{"formula": "Ca3La2Pt4", "sg": "P21/c", "xc": "r2SCAN meta-GGA", "N(EF) including spin-orbit coupling [per eV per atom]": 0.39, "E_coh with spin-orbit coupling [eV atom⁻¹]": 4.87}
{"formula": "Ca8N4S", "sg": "F-43m", "xc": "r2SCAN meta-GGA", "E_above_hull [meV per atom]": 55, "cohesive energy per atom [eV atom⁻¹]": 4.09, "crystallographic density Dx [g/cm³]": 2.33}
{"formula": "CdSc2S4 thiospinel", "xc": "r2SCAN+rVV10", "B0 [GPa]": 79}
{"formula": "C20H8N2S4", "sg": "P2_1/c", "case": "P = 2 GPa", "xc": "r2SCAN+D3(BJ)", "V/N [Å3/atom]": 10.5, "experiment": "C20H8N2S4 (P21/c) at ambient pressure: volume 11.75 Å³/atom (173 K, diffraction)"}
{"formula": "tantalum niobium vanadium oxide Ta2NbVO10", "sg": "Amm2", "case": "substitutional Mo on the Ta site (site 1 of 2), site fraction 1/4", "xc": "HSE06 hybrid DFT", "calculated max. energy gap near EF [eV]": 1.927, "calculated occupied-unoccupied gap [eV]": 0.878, "total spin magnetic moment of the cell [μB]": 1, "maximum site-projected spin moment [μB]": 0.420}
{"formula": "Sr2CoPdN", "sg": "P4/mmm", "xc": "r2SCAN meta-GGA", "volume-normalised absorption cross-section of a small spherical particle in water over 400–700 nm [μm²/μm³]": 19, "volume-normalised absorption cross-section of a small spherical particle in water over 700–1350 nm [μm²/μm³]": 6.0}
{"formula": "LaBiO4", "sg": "I41/a", "xc": "r2SCAN+SOC", "intrinsic electron or hole concentration at 900 K [cm⁻³]": 1.2e+16}
{"formula": "copper hafnium oxide Cu2HfO4", "sg": "I4_1/a", "xc": "r2SCAN+U", "V/N [Å3/atom]": 10.1}
{"formula": "Ca-Mg-Ag compound CaMg3Ag2", "sg": "P6_3/mmc", "xc": "r2SCAN meta-GGA", "Ca-site Vzz [×10²¹ V/m²]": -0.95, "Ca quadrupolar asymmetry parameter ηQ": 0.00, "unsigned quadrupole coupling constant (QCC) of Ca [MHz]": 0.934, "maximum calcium nuclear quadrupole resonance (NQR) frequency [MHz]": 0.200, "Ag-site Vzz [×10²¹ V/m²]": 3.10, "Ag quadrupolar asymmetry parameter ηQ": 0.00}
{"formula": "a-Ta2O5-ZrO2-SiO2 (40 mol% ZrO2 and 11.9 mol% SiO2, balance Ta2O5)", "xc": "r2SCAN+rVV10", "remark": "a learned potential made the glass", "electronic dielectric constant": 4.34, "static dielectric constant κ": 20.4}
{"formula": "vanadium rhodium silicide V5RhSi2", "sg": "P-4m2", "case": "substitutional Ru on the Rh site, site fraction 1/4", "xc": "r2SCAN meta-GGA", "length of lattice vector a [Å]": 4.644, "c [Å]": 4.723, "mean distance between the dopant and its 14 nearest neighbours [Å]": 2.714, "volumetric strain based on volume per atom [%]": -0.115}
{"formula": "LiY3Si2O8F2", "sg": "C2/c", "xc": "r2SCAN meta-GGA", "Li-site Vzz [×10²¹ V/m²]": 0.27, "Li quadrupolar asymmetry parameter ηQ": 0.09, "unsigned quadrupole coupling constant (QCC) of Li [MHz]": 0.264, "maximum lithium nuclear quadrupole resonance (NQR) frequency [MHz]": 0.132, "Si-site Vzz [×10²¹ V/m²]": 2.38, "Si quadrupolar asymmetry parameter ηQ": 0.44}
{"formula": "Se(10-10)/La2O2S(01-11) junction", "xc": "r2SCAN+rVV10 with HSE06 band edges", "VBO (film − the substrate) [eV]": 0.63, "CBO (film − the substrate) [eV]": -1.87}
{"formula": "lanthanum nickel iridium antimonide La2NiIr3Sb4", "sg": "P-4m2", "case": "193Ir Mössbauer effect", "xc": "r2SCAN meta-GGA", "⟨δ⟩ relative to Ir metal [mm/s]": -0.25}
{"formula": "magnesium zinc oxide Mg3ZnO4", "sg": "Pmmm", "case": "substitutional Al on the Mg site, at (0, 0, 0), Wyckoff 1a", "xc": "r2SCAN with HSE06 band edges", "(0/+1) charge transition level above the VBM [eV]": 4.85, "(0/+1) charge transition level below the CBM [eV]": 0.03}
{"formula": "K3SmAs2S8", "sg": "C2/c", "xc": "r2SCAN+rVV10", "density-of-states mass of conduction electrons [mₑ]": 0.94, "conduction band effective density of states Nc at room temperature [cm⁻³]": 2.3e+19, "energy separation between the two lowest conduction bands [eV]": 0.35, "effective mass of holes [mₑ]": 1.4, "valence-band density-of-states effective mass [mₑ]": 1.5, "Nv at room temperature [cm⁻³]": 4.7e+19}
{"formula": "trigonal SiO2(01-11) covered by AlTaO4(010)", "xc": "r2SCAN+rVV10", "shortest interatomic distance across the interface [Å]": 1.67}
{"formula": "Li-Eu-Sn compound Li6Eu5Sn9", "sg": "Cmcm", "xc": "r2SCAN meta-GGA", "average volume of lithium atoms by Bader partitioning [Å^3]": 4.1, "average volume of europium atoms by Bader partitioning [Å^3]": 23.1, "average volume of tin atoms by Bader partitioning [Å^3]": 42.3}
{"formula": "Rb2NiSe3", "sg": "Cmcm", "xc": "r2SCAN meta-GGA", "calculated min. direct gap [eV]": 0.58}
{"formula": "nickel gallium tin oxide NiGa2SnO6", "sg": "R3", "xc": "r2SCAN+U", "V/N [Å3/atom]": 10.4}
{"formula": "gadolinium niobium oxide GdNbO3", "sg": "Pca2_1", "case": "(011) surface", "xc": "r2SCAN meta-GGA", "remark": "may be polar", "surface energy σ [J/m2]": 1.59}
{"formula": "barium magnesium silver germanide Ba2MgAg4Ge3", "sg": "P-4m2", "xc": "r2SCAN meta-GGA", "elastic shear modulus [GPa]": 24.8, "Young's modulus E [GPa]": 64.9, "Poisson's coefficient ν": 0.31, "crystallographic density Dx [g/cm³]": 6.67, "bulk modulus −V(∂P/∂V) [GPa]": 56.5, "universal anisotropy index A^U": 0.63}
{"formula": "indium strontium fluoride In2SrF4", "sg": "I4/mmm", "xc": "r2SCAN+rVV10", "G_Hill [GPa]": 21.63, "VRH-averaged elastic modulus E [GPa]": 53.88, "elastic stiffness constant C11 [GPa]": 66.97, "elastic stiffness constant C12 [GPa]": 36.09, "elastic stiffness constant C13 [GPa]": 19.87}
{"formula": "pyroxene SrMnGe2O6", "xc": "r2SCAN+U shifted to the HSE06 gap", "n(589 nm) at 14° from c": 1.81, "index of refraction along b at a wavelength of 589 nm": 1.85, "real part of the refractive index at 589 nm with the electric field 29° off the a axis": 1.87}
{"formula": "In5Al2P4As3", "sg": "R3m", "case": "(0001) plane strained biaxially by +2.4%, remaining dimensions unchanged", "xc": "r2SCAN+D4", "energy relative to the unstrained structure [meV per atom]": 14.49, "⟨σ∥⟩ (tension positive) [GPa]": 3.664}
{"formula": "bismuth copper tungsten oxide BiCuW2O8", "sg": "P-1", "xc": "r2SCAN meta-GGA", "E_above_hull [meV per atom]": 28, "cohesive energy per atom [eV atom⁻¹]": 5.62, "crystallographic density Dx [g/cm³]": 7.98, "DFT+SOC formation energy [eV atom⁻¹]": -1.831}
{"formula": "K2Ni(H2P2O7)2·2H2O", "sg": "P-1", "xc": "r2SCAN+U", "K-site Vzz [×10²¹ V/m²]": -1.90, "K quadrupolar asymmetry parameter ηQ": 0.39, "unsigned quadrupole coupling constant (QCC) of K [MHz]": 2.78, "maximum potassium nuclear quadrupole resonance (NQR) frequency [MHz]": 1.42, "Ni-site Vzz [×10²¹ V/m²]": -0.94, "Ni quadrupolar asymmetry parameter ηQ": 0.71}
{"formula": "lithium chromium nitride LiCr2N3", "sg": "P-3m1", "xc": "r2SCAN meta-GGA", "crystallographic density Dx [g/cm³]": 4.78, "E_hull (compound itself excluded from the hull) [meV per atom]": 116, "cohesive energy per atom [eV atom⁻¹]": 4.47, "electronic density of states at the Fermi level N(EF) [per eV per atom]": 0.54}
{"formula": "interface of Ba0.5Pb0.5Zr0.5Ti0.5O3 with BaTiO3 grown on BaTiO3(001)", "xc": "a dielectric-dependent hybrid+SOC", "VBO (first layer − the second layer) [eV]": 0.382, "calculated bandgap of the first layer [eV]": 3.40, "calculated bandgap of the second layer [eV]": 3.19}
{"formula": "antiperovskite La3InN", "sg": "Pm-3m", "case": "+4.5% biaxial strain in the (001) plane", "xc": "vdW-DF-cx", "V/N [Å3/atom]": 28.0, "experiment": "unstrained La3InN (Pm-3m): volume 26.96 Å³/atom (diffraction)"}
{"formula": "KNa3TcO5", "sg": "C2/m", "xc": "r2SCAN meta-GGA", "magnetization M [μB/atom]": 0.00}
{"formula": "C54 titanium digermanide", "sg": "Fddd", "case": "without spin polarization", "xc": "r2SCAN meta-GGA", "enthalpy of formation [eV atom⁻¹]": -0.39}